DFT (PBE) gives Na3Li (space group Fm-3m) (remark: doubtful) a mean coefficient of linear thermal expansion at room temperature of 51.16 10⁻⁶/K, an average Grüneisen parameter at room temperature of 1.155, a constant-pressure heat capacity at room temperature of 103.64 J/(mol K) and a S_298.15 of 175.44 J/(mol K).
DFT (PBEsol) predicts that zinc-blende ZnS (space group F-43m) has a mean coefficient of linear thermal expansion at room temperature of 6.495 10⁻⁶/K, an average Grüneisen parameter at room temperature of 0.799, a constant-pressure heat capacity at room temperature of 45.12 J/(mol K) and a S_298.15 of 58.46 J/(mol K). Measurements on it find a linear thermal expansion coefficient of 6.36 10⁻⁶/K (zincblende, 300 K), a Grüneisen parameter of -0.14 (zincblende, low-temperature limit, from thermal expansion), a heat capacity of 46 J/(mol K) (298.15 K, evaluated table of thermochemical data) and a standard entropy of 57.7 J/(mol K) (sphalerite, 298.15 K).
DFT (PBEsol) gives Hf4Si3GeS4 (space group I-42m) a mean coefficient of linear thermal expansion at room temperature of 8.011 10⁻⁶/K, an average Grüneisen parameter at room temperature of 1.551, a constant-pressure heat capacity at room temperature of 269.6 J/(mol K) and a S_298.15 of 312.0 J/(mol K).
DFT (PBEsol) predicts that CdSe (space group Cmc21) has a mean coefficient of linear thermal expansion at room temperature of 2.698 10⁻⁶/K, an average Grüneisen parameter at room temperature of 0.299, a constant-pressure heat capacity at room temperature of 48.16 J/(mol K) and a S_298.15 of 86.78 J/(mol K). As measured, CdSe (P63mc) has a linear thermal expansion coefficient of 3.8 10⁻⁶/K (300 K). As measured, CdSe (wurtzite, P63mc) has a heat capacity of 49.4 J/(mol K) (300 K). As measured, CdSe (α, P63mc) has a standard entropy of 86.5 J/(mol K) (298 K).
DFT (PBEsol) gives rock-salt ZrN (space group Fm-3m) (at 2.5 GPa) a mean coefficient of linear thermal expansion at room temperature of 5.872 10⁻⁶/K, an average Grüneisen parameter at room temperature of 1.768, a constant-pressure heat capacity at room temperature of 39.80 J/(mol K) and a S_298.15 of 37.30 J/(mol K). In experiments on ZrN (Fm-3m) at ambient pressure, the heat capacity is 40.4 J/(mol K) (298 K) and the standard entropy is 38.9 J/(mol K) (298 K). In experiments on ZrN (cubic, Fm-3m) at ambient pressure, the linear thermal expansion coefficient is 7.2 10⁻⁶/K (293 to 1273 K).
PET-OMAD-S (machine-learned potential) gives Ru3OsSi4 (space group Im-3m, no. 229) a mean coefficient of linear thermal expansion at room temperature of 9.371 10⁻⁶/K, an average Grüneisen parameter at room temperature of 2.433, a constant-pressure heat capacity at room temperature of 181.44 J/(mol K) and a S_298.15 of 204.16 J/(mol K).
DFT (PBEsol) predicts that NiOs3Al4 (space group Im-3m, no. 229) has a mean coefficient of linear thermal expansion at room temperature of 7.726 10⁻⁶/K, an average Grüneisen parameter at room temperature of 1.886, a constant-pressure heat capacity at room temperature of 183.28 J/(mol K) and a S_298.15 of 215.52 J/(mol K).
DFT (PBEsol) predicts that sodium iodide (NaI) (space group Fm-3m, no. 225) (pressure: 1 GPa) has a mean coefficient of linear thermal expansion at room temperature of 31.77 10⁻⁶/K, an average Grüneisen parameter at room temperature of 1.624, a constant-pressure heat capacity at room temperature of 50.98 J/(mol K) and a S_298.15 of 93.12 J/(mol K). Experiment gives NaI (Fm-3m) at ambient pressure a heat capacity of 52.1 J/(mol K) (298 K) and a standard entropy of 98.53 J/(mol K) (298 K). Experiment gives NaI (NaCl structure, Fm-3m) at ambient pressure a Grüneisen parameter of 1.66 (298 K, thermal expansion data). Experiment gives NaI (NaCl type, Fm-3m) at ambient pressure a linear thermal expansion coefficient of 48 10⁻⁶/K.
PET-OMAD-S (machine-learned potential) predicts that rock-salt PbTe (space group Fm-3m) has a mean coefficient of linear thermal expansion at room temperature of 25.19 10⁻⁶/K, an average Grüneisen parameter at room temperature of 2.506, a constant-pressure heat capacity at room temperature of 52.20 J/(mol K) and a S_298.15 of 110.86 J/(mol K). Measurements on it find a linear thermal expansion coefficient of 19.8 10⁻⁶/K (298 K), a Grüneisen parameter of 2 (approximate value), a heat capacity of 50.7 J/(mol K) and a standard entropy of 110 J/(mol K) (altaite, 298.15 K).
DFT (PBEsol) gives rock-salt LiBr (space group Fm-3m) a mean coefficient of linear thermal expansion at room temperature of 43.44 10⁻⁶/K, an average Grüneisen parameter at room temperature of 1.916, a constant-pressure heat capacity at room temperature of 50.62 J/(mol K) and a S_298.15 of 71.88 J/(mol K). When it is measured, the linear thermal expansion coefficient is 49.5 10⁻⁶/K (rocksalt, 293 K), the Grüneisen parameter is 1.88 (NaCl structure, 298 K, thermodynamic), the heat capacity is 12 cal/(mol K) (298 K) and the standard entropy is 74.3 J/(mol K) (298 K).
PET-OMAD-S (machine-learned potential) gives Sc3SnC (space group Pm-3m) a mean coefficient of linear thermal expansion at room temperature of 7.901 10⁻⁶/K, an average Grüneisen parameter at room temperature of 1.233, a constant-pressure heat capacity at room temperature of 108.30 J/(mol K) and a S_298.15 of 125.65 J/(mol K).
PET-OMAD-S (machine-learned potential) gives SrPbF4 (space group P4/mmm, no. 123) a mean coefficient of linear thermal expansion at room temperature of 22.50 10⁻⁶/K, an average Grüneisen parameter at room temperature of 2.102, a constant-pressure heat capacity at room temperature of 145.44 J/(mol K) and a S_298.15 of 196.44 J/(mol K).
DFT (PBEsol) gives AlB2-type yttrium diboride (YB2) a mean coefficient of linear thermal expansion at room temperature of 5.873 10⁻⁶/K, an average Grüneisen parameter at room temperature of 1.198, a constant-pressure heat capacity at room temperature of 54.66 J/(mol K) and a S_298.15 of 45.69 J/(mol K). Measurements on it find a linear thermal expansion coefficient of 8.5 10⁻⁶/K (along c, 300 to 900 K).
DFT-LDA gives rock-salt SnTe (space group Fm-3m) a mean coefficient of linear thermal expansion at room temperature of 17.50 10⁻⁶/K, an average Grüneisen parameter at room temperature of 1.980, a constant-pressure heat capacity at room temperature of 50.70 J/(mol K) and a S_298.15 of 98.60 J/(mol K). When it is measured, the linear thermal expansion coefficient is 21 10⁻⁶/K (cubic, 270 K), the heat capacity is 12 cal/(mol K) (NaCl type, 300 K) and the standard entropy is 101 J/(mol K) (298 K).
PET-OMAD-S (machine-learned potential) predicts that rock-salt scandium phosphide (ScP) (space group Fm-3m, no. 225) has a mean coefficient of linear thermal expansion at room temperature of 11.38 10⁻⁶/K, an average Grüneisen parameter at room temperature of 1.669, a constant-pressure heat capacity at room temperature of 44.84 J/(mol K) and a S_298.15 of 46.88 J/(mol K).
PET-OMAD-S (machine-learned potential) gives La2PSe (space group P4/mmm, no. 123) a mean coefficient of linear thermal expansion at room temperature of 15.56 10⁻⁶/K, an average Grüneisen parameter at room temperature of 2.148, a constant-pressure heat capacity at room temperature of 98.96 J/(mol K) and a S_298.15 of 155.12 J/(mol K).
DFT (PBEsol) predicts that NaCl-type indium monotelluride (InTe) has a mean coefficient of linear thermal expansion at room temperature of 19.80 10⁻⁶/K, an average Grüneisen parameter at room temperature of 2.048, a constant-pressure heat capacity at room temperature of 51.60 J/(mol K) and a S_298.15 of 99.80 J/(mol K). When InTe (I4/mcm) is measured, the heat capacity is 50.68 J/(mol K) (298.15 K, adiabatic calorimetry) and the standard entropy is 105.7 J/(mol K) (298 K).
PET-OMAD-S (machine-learned potential) gives molybdenum (Mo) (space group Im-3m, no. 229) a mean coefficient of linear thermal expansion at room temperature of 5.466 10⁻⁶/K, an average Grüneisen parameter at room temperature of 1.684, a constant-pressure heat capacity at room temperature of 23.44 J/(mol K) and a S_298.15 of 29.02 J/(mol K). In experiments on it, the linear thermal expansion coefficient is 5.1 10⁻⁶/K (bcc, 293 K), the Grüneisen parameter is 1.57 (bcc), the heat capacity is 24.1 J/(mol K) and the standard entropy is 6.83 cal/(mol K) (298 K, low-temperature calorimetry).
DFT (PBEsol) predicts that BaAlGeH (space group P3m1, no. 156) has a mean coefficient of linear thermal expansion at room temperature of 12.64 10⁻⁶/K, an average Grüneisen parameter at room temperature of 1.191, a constant-pressure heat capacity at room temperature of 76.56 J/(mol K) and a S_298.15 of 108.52 J/(mol K).
PET-OMAD-S (machine-learned potential) gives zinc-blende indium antimonide (InSb) (pressure: 2 GPa) a mean coefficient of linear thermal expansion at room temperature of 9.393 10⁻⁶/K, an average Grüneisen parameter at room temperature of 1.143, a constant-pressure heat capacity at room temperature of 48.60 J/(mol K) and a S_298.15 of 86.28 J/(mol K). In the lab, InSb (F-43m) at ambient pressure shows a linear thermal expansion coefficient of 5.1 10⁻⁶/K (300 K), a Grüneisen parameter of 0.56 (high-temperature value, thermal expansion) and a standard entropy of 86.2 J/(mol K) (298.15 K). In the lab, InSb (zincblende, F-43m) at ambient pressure shows a heat capacity of 48 J/(mol K).
PET-OMAD-S (machine-learned potential) predicts that LaSn2Pb (space group P4/mmm) has a mean coefficient of linear thermal expansion at room temperature of 14.52 10⁻⁶/K, an average Grüneisen parameter at room temperature of 1.564, a constant-pressure heat capacity at room temperature of 100.56 J/(mol K) and a S_298.15 of 207.12 J/(mol K).
PET-OMAD-S (machine-learned potential) predicts that MgO (space group Fm-3m) has a mean coefficient of linear thermal expansion at room temperature of 10.93 10⁻⁶/K, an average Grüneisen parameter at room temperature of 1.603, a constant-pressure heat capacity at room temperature of 37.92 J/(mol K) and a S_298.15 of 27.68 J/(mol K). Measurements on it find a linear thermal expansion coefficient of 13.5 10⁻⁶/K (mean value), a Grüneisen parameter of 1.54 (periclase, 298 K), a heat capacity of 37.2 J/(mol K) (298 K, microcrystal) and a standard entropy of 27 J/(mol K) (298.15 K, evaluated compilation).
PET-OMAD-S (machine-learned potential) gives B2 nickel monoaluminide (NiAl) a mean coefficient of linear thermal expansion at room temperature of 13.90 10⁻⁶/K, an average Grüneisen parameter at room temperature of 2.050, a constant-pressure heat capacity at room temperature of 45.88 J/(mol K) and a S_298.15 of 52.92 J/(mol K). Measurements on NiAl (Pm-3m) find a linear thermal expansion coefficient of 15.1 10⁻⁶/K (B2 (CsCl type)), a heat capacity of 45.9 J/(mol K) (300 K) and a standard entropy of 54.1 J/(mol K) (cubic, 298 K).
DFT (PBEsol) gives zinc-blende aluminum nitride (AlN) a mean coefficient of linear thermal expansion at room temperature of 3.092 10⁻⁶/K, an average Grüneisen parameter at room temperature of 0.776, a constant-pressure heat capacity at room temperature of 30.58 J/(mol K) and a S_298.15 of 20.60 J/(mol K). Experimentally, AlN (P63mc) has a heat capacity of 30.2 J/(mol K) (300 K, tabulated as constant-volume specific heat). Experimentally, AlN (hexagonal, P63mc) has a linear thermal expansion coefficient of 4.8 10⁻⁶/K (293 to 773 K). Experimentally, AlN (wurtzite, P63mc) has a standard entropy of 20 J/(mol K) (298 K).
DFT (PBEsol) predicts that rock-salt strontium sulfide (SrS) has a mean coefficient of linear thermal expansion at room temperature of 13.34 10⁻⁶/K, an average Grüneisen parameter at room temperature of 1.450, a constant-pressure heat capacity at room temperature of 48.10 J/(mol K) and a S_298.15 of 67.92 J/(mol K). When it is measured, the linear thermal expansion coefficient is 14 10⁻⁶/K (rock salt, 298 K), the heat capacity is 48.7 J/(mol K) (298 K) and the standard entropy is 16.3 cal/(mol K) (298.15 K, low-temperature calorimetry).
DFT (PBEsol) predicts that Cd4SeS3 (space group P-43m) has a mean coefficient of linear thermal expansion at room temperature of 3.780 10⁻⁶/K, an average Grüneisen parameter at room temperature of 0.444, a constant-pressure heat capacity at room temperature of 187.36 J/(mol K) and a S_298.15 of 303.68 J/(mol K).
PET-OMAD-S (machine-learned potential) predicts that Hf3TaB8 (space group P6/mmm, no. 191) has a mean coefficient of linear thermal expansion at room temperature of 6.621 10⁻⁶/K, an average Grüneisen parameter at room temperature of 1.562, a constant-pressure heat capacity at room temperature of 202.3 J/(mol K) and a S_298.15 of 183.6 J/(mol K).
DFT (PBEsol) predicts that B1 strontium selenide (SrSe) has a mean coefficient of linear thermal expansion at room temperature of 14.45 10⁻⁶/K, an average Grüneisen parameter at room temperature of 1.459, a constant-pressure heat capacity at room temperature of 49.42 J/(mol K) and a S_298.15 of 81.42 J/(mol K).
DFT (PBEsol) predicts that zinc-blende boron nitride (BN) (pressure: 10 GPa) has a mean coefficient of linear thermal expansion at room temperature of 1.392 10⁻⁶/K, an average Grüneisen parameter at room temperature of 0.784, a constant-pressure heat capacity at room temperature of 15.568 J/(mol K) and a S_298.15 of 6.408 J/(mol K). In the lab, BN (cubic (β), F-43m) at ambient pressure shows a heat capacity of 16.6 J/(mol K). In the lab, BN (zinc blende, F-43m) at ambient pressure shows a linear thermal expansion coefficient of 1.2 10⁻⁶/K (300 K). In the lab, BN (α, hexagonal, P63/mmc) at ambient pressure shows a standard entropy of 15 J/(mol K).
PET-OMAD-S (machine-learned potential) predicts that LiZnP (space group F-43m) has a mean coefficient of linear thermal expansion at room temperature of 16.68 10⁻⁶/K, an average Grüneisen parameter at room temperature of 1.445, a constant-pressure heat capacity at room temperature of 66.42 J/(mol K) and a S_298.15 of 73.68 J/(mol K).
DFT (PBEsol) gives Sc2Al5Rh (space group I4/mmm, no. 139) a mean coefficient of linear thermal expansion at room temperature of 13.00 10⁻⁶/K, an average Grüneisen parameter at room temperature of 1.852, a constant-pressure heat capacity at room temperature of 185.44 J/(mol K) and a S_298.15 of 210.08 J/(mol K).
PET-OMAD-S (machine-learned potential) predicts that Sc3InN4 (space group Pm-3m, no. 221) has a mean coefficient of linear thermal expansion at room temperature of 9.031 10⁻⁶/K, an average Grüneisen parameter at room temperature of 1.867, a constant-pressure heat capacity at room temperature of 159.60 J/(mol K) and a S_298.15 of 144.72 J/(mol K).